1. Ir6NiRh5 [Immm]: r2SCAN magnetisation 0.12 T, spin polarisation at Fermi level 8 %
2. CrFeIr6 [P4/mmm]: r2SCAN magnetisation 0.24 T, spin polarisation at Fermi level -14 %
3. La5Ag2Sb [I4/mcm]: r2SCAN magnetisation 0.068 T, spin polarisation at Fermi level 2 %
4. Co4GaTi3 [R-3m]: r2SCAN magnetisation 0.34 T, spin polarisation at Fermi level 100 %
5. CoMnGaO4 [P4122]: r²SCAN+U magnetisation 0.16 T
6. C2PtU2 [I4/mmm]: r2SCAN magnetisation 0.48 T, spin polarisation at Fermi level 35 %
7. C18H14MnN8O4 [P-1]: r²SCAN+rVV10 magnetisation 0.11 T
8. CeSbSc [I4/mmm]: r²SCAN+rVV10 magnetisation 0.40 T, spin polarisation at Fermi level 59 %
9. FeCo2Pt3 [Cmmm]: r2SCAN magnetisation 1.23 T, spin polarisation at Fermi level -49 %
10. CrFe6Ge [Pm-3]: r2SCAN magnetisation 1.51 T, spin polarisation at Fermi level -30 %
11. K4LiPa3Se8 [R-3m]: r²SCAN+rVV10 magnetisation 0.10 T, spin polarisation at Fermi level 100 %
12. Cr3GaSe6 [P3m1]: r2SCAN magnetisation 0.48 T, spin polarisation at Fermi level 90 %
13. K2Ni2NpSe4 [C2/m]: r2SCAN magnetisation 0.052 T, spin polarisation at Fermi level 100 %
14. Cs2UF6 [P-3m1]: r²SCAN+U magnetisation 0.12 T
15. NbP2O7 [Pca21]: r2SCAN magnetisation 0.080 T
16. FePt2Zn [I4/mmm]: r2SCAN magnetisation 0.82 T, spin polarisation at Fermi level -7 %
17. Ni2O5P [I41/amd]: r²SCAN+U magnetisation 0.42 T, spin polarisation at Fermi level 100 %
18. layered double perovskite BaCo2LaO6: r2SCAN magnetisation 0.48 T, spin polarisation at Fermi level -43 % [experiment: saturation moment per atom = 0.4 μB (5 K, SQUID magnetometry)]
19. KPuTe3Zn [Cmcm]: r²SCAN+rVV10 magnetisation 0.29 T
20. GaSnTi4 [P-6m2]: r2SCAN magnetisation 0.098 T, spin polarisation at Fermi level -37 %
21. CuF6Ru [P-1]: r²SCAN+U magnetisation 0.35 T
22. Ba12Zn5In [Immm]: r2SCAN magnetisation 0.023 T, spin polarisation at Fermi level 21 %
23. TiWNi14 [P4/mmm]: r2SCAN magnetisation 0.31 T, spin polarisation at Fermi level -84 %
24. Li4Ni3Fe3Sn2O16 [Cm]: r²SCAN+U magnetisation 0.49 T
25. GeNa4P4Yb2 [Cc]: r2SCAN magnetisation 0.006 T, spin polarisation at Fermi level -79 %
26. PuPoO4 [I41/amd]: r²SCAN+U magnetisation 0.58 T
27. Sc5Si2Te2 [Cmce]: r2SCAN magnetisation 0.12 T, spin polarisation at Fermi level -6 %
28. Ba2Cu2FeO6 [R-3m]: r²SCAN+U magnetisation 0.15 T, spin polarisation at Fermi level 100 %
29. FeH6U [C2/m]: r2SCAN magnetisation 0.40 T
30. La5Sn3S [P63/mcm]: r2SCAN magnetisation 0.037 T, spin polarisation at Fermi level 53 %
31. SrCu3Pd4O12 [Im-3]: r²SCAN+U magnetisation 0.17 T, spin polarisation at Fermi level 80 %
32. CaCu2Ge2Sr [P-3m1]: r2SCAN magnetisation 0.040 T, spin polarisation at Fermi level -50 %